Crystal  Symmetry  Theory  Volume per atom [A^3/atom]  experiment
PtBi4  C2/c  r2SCAN+rVV10  30.6  -
ScPd12Sn3  P4/mmm  DFT-r2SCAN  15.9  -
Zn2MnBr6  Ibam  r2SCAN+U+rVV10  30.6  -
TiMnGa  P6_3/mmc  DFT-r2SCAN  15.0  -
Pd2Pt2Si  Cmmm  PET-OMat-S (machine-learned potential)  15.7  -
Sc3HfZn4  P4/mmm  r2SCAN+SOC  18.2  -
B20 OsSi  -  DFT (LDA)  13.2  volume 13.22 Å³/atom (diffraction)
MgSiN2  Cm  DFT-r2SCAN  10.6  -